- brookite TiO2 in Pbca, +1.6% uniaxial strain along [001]: WC calculated direct gap Eg,dir 2.341 eV; vs experiment: unstrained TiO2 (brookite, Pbca): band gap 3.2 eV (approximate)
- La5YO9 in P3m1, trigonal: DFT-r2SCAN calculated direct gap Eg,dir 4.267 eV
- CsLi2As in Pmmn, orthorhombic: DFT-HSE06 calculated direct gap Eg,dir 1.512 eV
- RbBe4As3 in P4/mmm, tetragonal, on the lattice of KBe4As3: PBEsol0 calculated direct gap Eg,dir 2.067 eV
- SrO2, (100) film, about 10 Å thick, with S for the outermost O: rMS-RPBEl calculated direct gap Eg,dir 2.563 eV
- delafossite CuInO2 in R-3m: r2SCAN+D4+SOC calculated direct gap Eg,dir 1.172 eV
- Na2SiMoN4 in I-4, tetragonal, +3% biaxial strain in the (001) plane: HISS calculated direct gap Eg,dir 4.161 eV
- SnO in I4/m, tetragonal, +1.2% biaxial strain in the (100) plane: DFT-HSE06 calculated direct gap Eg,dir 1.899 eV; vs experiment: unstrained SnO (P4/nmm): smallest direct gap 2.5 eV
- Pt4SnS6Se4 in P3m1, trigonal, at 0.5 GPa: DFT-HSE06 calculated direct gap Eg,dir 1.350 eV
- KRhSe2 in R-3m, rhombohedral: DFT-HSE06 calculated direct gap Eg,dir 1.981 eV
- Ca4PbTe5 in I4/mmm, tetragonal, at 2 GPa: DFT-HSE06 calculated direct gap Eg,dir 1.656 eV
- InGaZnO4 in R3m, rhombohedral, -1% biaxial strain in the (11-20) plane: DFT-HSE06 calculated direct gap Eg,dir 2.996 eV; vs experiment: unstrained InGaZnO4 (R-3m): band gap 3.5 eV (single crystal)
- Y2O2Te in I4/mmm, tetragonal: SCAN0 calculated direct gap Eg,dir 4.089 eV
- KNaCdSiS2Se2 in P1, triclinic: DFT-r2SCAN calculated direct gap Eg,dir 2.554 eV
- Ba2AgP in R3m, rhombohedral: SOGGA11-X calculated direct gap Eg,dir 2.893 eV
- Sr3V2O8 in C2, monoclinic: r2SCANh calculated direct gap Eg,dir 5.123 eV; vs experiment: Sr3V2O8 (R-3m): optical gap 3.75 eV (powder, diffuse reflectance edge)
- ZnMoN2 in P6_3/mmc, hexagonal: DFT-PBEsol calculated direct gap Eg,dir 1.544 eV
- Sr2LuSbO6 in C2/m, monoclinic: DFT-HSE06 calculated direct gap Eg,dir 5.561 eV, median optical transition energy 10.88 eV
- zinc-blende InP in F-43m, +2% biaxial strain in the (110) plane, other dimensions held: DFT-HSE06 calculated direct gap Eg,dir 1.041 eV, E_strained − E_unstrained 10.20 meV per atom, avg. in-plane stress (+ = tension) 3.047 GPa; vs experiment: unstrained InP (sphalerite, F-43m): band gap 1.35 eV (at Γ)
- BaPtWO6 in P312: DFT-HSE06 calculated direct gap Eg,dir 3.324 eV
- Sc3Ga2Al3P8 in Cmm2, orthorhombic: DFT-r2SCAN calculated direct gap Eg,dir 1.171 eV
- MgC2 in C2/m: DFT-HSE06 calculated direct gap Eg,dir 4.829 eV
- HgZn3Se3Te in P3m1, trigonal: M06-SX calculated direct gap Eg,dir 0.343 eV
- GaAl2P2Sb in I-4m2, tetragonal, (100) surface, 8.0 Å film: DFT (LDA) calculated direct gap Eg,dir 0.850 eV